La$_2$CuTi$_3$O$_{10}$ in I-4m2 / r2SCAN+U / mean atomic volume: 12 A^3/atom
Sc$_5$InGa$_2$ in I4/mcm / r²SCAN / mean atomic volume: 22 A^3/atom
Ag$_2$ZnAsS$_4$ in I-4 / r²SCAN / mean atomic volume: 22 A^3/atom
RhAl$_3$ in Cmcm / GGA-PBEsol / mean atomic volume: 15 A^3/atom
SrEuCd$_2$Pb$_2$ in P3m1 / r²SCAN / mean atomic volume: 30 A^3/atom
Ti5NiRu4 in P4/mmm / r²SCAN / mean atomic volume: 14 A^3/atom
MgCrSF$_5$ in P1 / r2SCAN+U / mean atomic volume: 18 A^3/atom
Hf$_3$Mo$_2$Ga$_3$ in P6$_3$/mcm / r²SCAN / mean atomic volume: 17 A^3/atom
Ni6In2C in Fm-3m / r²SCAN / mean atomic volume: 12 A^3/atom
cyclohexasulfur (sulfur), at p = 1.5 GPa / PET-OMAD-S+D3(BJ) (machine-learned potential) / mean atomic volume: 19 A^3/atom; vs experiment: S (R-3) at ambient pressure: volume = 23.56 Å³/atom (183 K, diffraction)
ordered La$_2$Se$_{2.75}$S$_{0.25}$ in Pm / N12 / mean atomic volume: 27 A^3/atom
Eu$_3$IrO$_7$ in Cmcm / r²SCAN / mean atomic volume: 13 A^3/atom
ordered K$_{0.5}$Li$_{0.5}$YGeS$_3$ in P2$_1$/m / r2SCAN+rVV10 / mean atomic volume: 23 A^3/atom
EuPd$_2$P$_2$ in I4/mmm / r²SCAN / mean atomic volume: 17 A^3/atom
WCo2 in C2/m / HISS / mean atomic volume: 12 A^3/atom
Cd$_4$Zn$_2$Se$_5$Te in P3m1, at p = 2 GPa / r²SCAN / mean atomic volume: 27 A^3/atom